First-principles data

Task: estimate the r2SCAN result for MAB phase Mn2AlB2 [Cmmm].
Answer: volume 9.6 Å³ per atom
Experiment gives it a volume of 9.35 Å³/atom (diffraction).